{"compound": "SrAuScTe₃", "space_group": "Cmcm", "method": "r²SCAN+rVV10", "density [g/cm³]": 6.91}
{"compound": "Ni₂MoS₅", "space_group": "P3m1", "method": "r²SCAN+rVV10", "density [g/cm³]": 4.69, "energy above competing phases [meV/atom]": 62, "cohesive energy [eV/atom]": 4.52, "states at Fermi level [per eV per atom]": 0.21}
{"compound": "cubic LaTiO₃", "space_group": "Pm3̄m", "measured": "a = 3.92 Å (diffraction)", "method": "r2SCAN meta-GGA", "density [g/cm³]": 6.395, "mean distance to the nearest neighbour [Å]": 2.131, "lattice constant a [Å]": 3.936, "mean distance from the Ti site to its 6 nearest neighbours [Å]": 1.968}
{"compound": "double perovskite NaBa₂IO₆", "method": "r2SCAN meta-GGA", "density [g/cm³]": 5.95, "energy above competing phases [meV/atom]": -80, "cohesive energy [eV/atom]": 4.35}
{"compound": "Co2BeSi", "space_group": "Fm-3m", "method": "DFT (PBEsol)", "density [g/cm³]": 6.89, "energy above competing phases [meV/atom]": -43, "states at Fermi level [per eV per atom]": 0.34}
{"compound": "TiPd₂Cu", "space_group": "P4/mmm", "method": "DFT-LDA", "density [g/cm³]": 10.00, "energy above competing phases [meV/atom]": 141, "states at Fermi level [per eV per atom]": 1.48}
{"compound": "CuFeSc₂O₅", "space_group": "P6̄m2", "method": "r²SCAN+U", "density [g/cm³]": 4.45, "energy above competing phases [meV/atom]": 27}
{"compound": "K₂LiBO₃", "space_group": "C2", "measured": "density = 2.42 g/cm³ (single crystal, directly measured density)", "method": "r2SCAN meta-GGA", "density [g/cm³]": 2.53, "energy above competing phases [meV/atom]": -13, "cohesive energy [eV/atom]": 4.80}
{"compound": "SbBO4", "space_group": "I41/amd", "method": "r2SCAN meta-GGA", "density [g/cm³]": 6.05, "energy above competing phases [meV/atom]": 91, "cohesive energy [eV/atom]": 5.14}
{"compound": "amorphous IZO (In:Zn = 51:49)", "method": "r²SCAN+rVV10", "remark": "a learned potential made the glass", "density [g/cm³]": 6.25}
{"compound": "PbO", "space_group": "P6₃mc", "measured": "PbO (litharge, α, P4/nmm): density = 9280 kg/m³", "method": "r²SCAN+rVV10", "density [g/cm³]": 8.86}
{"compound": "RuTaO₄", "space_group": "P2₁2₁2", "method": "r2SCAN meta-GGA", "density [g/cm³]": 8.67, "energy above competing phases [meV/atom]": 62, "cohesive energy [eV/atom]": 6.43}
{"compound": "an amorphous solid of 63.3% In2O3, 13.0% SnO2, 23.7% ZnO by moles", "method": "r²SCAN+rVV10", "remark": "a learned potential made the glass", "density [g/cm³]": 6.82}
{"compound": "LiZr4N5", "space_group": "I4/m", "method": "r2SCAN meta-GGA", "density [g/cm³]": 6.28, "energy above competing phases [meV/atom]": -6, "cohesive energy [eV/atom]": 6.64, "states at Fermi level [per eV per atom]": 0.21}
{"compound": "amorphous Ge–Se–S (28 at.% Ge, 62 at.% Se and 10 at.% S)", "method": "r²SCAN+rVV10", "remark": "a learned potential made the glass", "density [g/cm³]": 3.911, "Young's modulus [GPa]": 13.395, "mean coordination": 2.557, "mean bond length [Å]": 2.355, "formation energy [eV/atom]": -0.179}
{"compound": "CaLaHfB₃N₆", "space_group": "P1̄", "method": "r²SCAN+rVV10", "density [g/cm³]": 5.96, "energy above competing phases [meV/atom]": 113, "cohesive energy [eV/atom]": 6.59}
{"compound": "Ba₂₄Sr₇GeO₃₂", "space_group": "R3m", "method": "r2SCAN meta-GGA", "density [g/cm³]": 5.72, "energy above competing phases [meV/atom]": 53, "cohesive energy [eV/atom]": 5.17}
{"compound": "B₂O₃", "space_group": "R3̄c", "measured": "B2O3 (amorphous): density = 1.81 g/cm³ (quenched glass); B2O3 (phase not stated): cohesive energy = 6.467 eV per atom (heats of formation)", "method": "r2SCAN meta-GGA", "density [g/cm³]": 2.27, "cohesive energy [eV/atom]": 6.69}
{"compound": "amorphous lanthanum titanium silicon oxide (Ti/(La+Ti+Si) = 0.33, Si/(La+Ti+Si) = 0.14)", "method": "r²SCAN+rVV10", "remark": "a learned potential made the glass", "density [g/cm³]": 5.15}
{"compound": "FeTe", "space_group": "Fm3̄m", "measured": "FeTe (tetragonal, P4/nmm): density = 6.8 g/cm³ (298 K)", "method": "DFT (PBEsol)", "remark": "not the ground state; doubtful", "density [g/cm³]": 7.824, "mean distance to the nearest neighbour [Å]": 2.690, "lattice constant a [Å]": 5.380, "mean distance from the Fe site to its 6 nearest neighbours [Å]": 2.690}
{"compound": "FeF₄", "space_group": "I4₁/amd", "method": "r²SCAN+U", "density [g/cm³]": 3.15, "energy above competing phases [meV/atom]": 4}
{"compound": "CrVNbN3", "space_group": "I4mm", "method": "DFT (PBEsol)", "remark": "doubtful", "density [g/cm³]": 7.091, "mean distance to the nearest neighbour [Å]": 2.005, "lattice constant a [Å]": 2.988, "lattice constant c [Å]": 12.48, "mean distance from the V site to its 6 nearest neighbours [Å]": 2.098}
{"compound": "Fe₅Ge₂B", "space_group": "I4/mcm", "method": "r2SCAN meta-GGA", "density [g/cm³]": 7.96, "energy above competing phases [meV/atom]": 115, "cohesive energy [eV/atom]": 4.67, "states at Fermi level [per eV per atom]": 0.65}
{"compound": "SiTeS4", "space_group": "P-1", "method": "r²SCAN+rVV10", "density [g/cm³]": 2.90, "energy above competing phases [meV/atom]": 99, "cohesive energy [eV/atom]": 3.55}